Simulation summary

hexagonal Nd5Bi3 (P63/mcm)
functional: r2SCAN+rVV10
modulus of rigidity (G): 32.5 GPa
Young's modulus E: 82.8 GPa
Poisson's ratio σ: 0.27
theoretical density: 8.86 g/cm3
bulk modulus (K): 60.8 GPa
universal anisotropy index A^U: 0.09

TlCl(110)/MgO(100) interface
functional: r2SCAN+rVV10
work of separation (WoS): 0.45 J m-2
shortest nearest-neighbor distance across the interface: 2.76 angstrom
interface dipole Δ: 0.01 eV

TiTaMo2 (Cmcm), (001) surface, 4.5 Å film
functional: r²SCAN
DOS within ~0.2 eV of E_F: 1.410 states/eV per atom

BaFe2OS2 (Pmmn)
functional: r2SCAN shifted to the HSE06 gap
computed excess of the optical onset over the energy gap: 0.02 eV
lowest photon energy with direct absorption coefficient α_dir ≥ 10 μm⁻¹: 2.55 eV
α at 589 nm (direct transitions only): 0.00 per μm
ideal solar cell efficiency η (thickness L = 0.5 μm, direct absorption): 12.3 %

tetragonal Y2RuIr3Ga4 (P-4m2)
functional: r²SCAN
real part of the dielectric function at 633 nm: -2.1
imaginary part of the relative permittivity at 633 nm: 23

Hf2Co3Zn (R-3m)
functional: r²SCAN
optical reflectivity R at 450 nm: 57 %
optical reflectivity R at 550 nm: 56 %
optical reflectivity R at 633 nm: 59 %
optical reflectivity R at 650 nm: 59 %

tetragonal CaCdBe(SeO4)F4 (I-4m2)
functional: HSE06
computed direct gap E_g^dir: 6.12 eV

YTiIr2 (Fm-3m)
functional: r²SCAN
CIE 1976 lightness: 73
a* value: 8
color parameter b*: 4
C* value in CIELAB color space: 9

orthorhombic SrCaPd2Ga4 (Amm2)
functional: r²SCAN
CIE 1976 lightness: 77
a* value: 7
color parameter b*: 1
C* value in CIELAB color space: 7

orthorhombic BeRh2O4(210) slab (Pnma)
functional: r²SCAN
E_surf: 2.18 J m-2

Pm-3m FeCo(110) on Pnma SrSnO3(001)
functional: r2SCAN+rVV10 with HSE06 band edges
remark: this method failed a lab check: a barrier's change between two metals on one substrate
electron Schottky barrier: 0.0338 eV
hole Schottky barrier: 3.54 eV

tetragonal YbMn2Ge2 (I4/mmm), +0.8% (001) biaxial strain
functional: PBEsol
remark: not the ground state
atomic volume: 16.3 Å^3/atom
observed: unstrained YbMn2Ge2 (I4/mmm): volume = 17.89 Å³/atom (diffraction)

cubic Mg3CdS4 (P-43m), positive charge carriers (holes)
functional: HSE06 + SOC
thermopower at 300 K for a doping level of 1e+18 cm⁻³: 662 μV/K
thermopower at 300 K for a doping level of 1e+19 cm⁻³: 465 μV/K
thermopower at 300 K for a doping level of 1e+20 cm⁻³: 274 μV/K
thermopower at 300 K for a doping level of 1e+21 cm⁻³: 117 μV/K

orthorhombic RbMnAsO (Pmc21)
functional: r²SCAN
splitting between the top valence band and the next same-spin band: 0.07 eV

monoclinic Cs2Li2USe4 (C2/m)
functional: r2SCAN+rVV10
Bader volume averaged over Cs sites: 37.8 Å3
Bader volume averaged over Li sites: 3.7 Å3
Bader volume averaged over U sites: 21.1 Å3
Bader volume averaged over Se sites: 39.4 Å3

RbTlPb2I6 (R3)
functional: r2SCAN+rVV10
main component V_zz of the EFG tensor at Rb: 1.98 ×10²¹ V/m²
Rb-site field-gradient asymmetry parameter: 0.00
Rb quadrupolar coupling constant C_Q (absolute value): 6.38 MHz
highest Rb NQR frequency: 3.19 MHz
main component V_zz of the EFG tensor at Tl: 3.05 ×10²¹ V/m²
Tl-site field-gradient asymmetry parameter: 0.00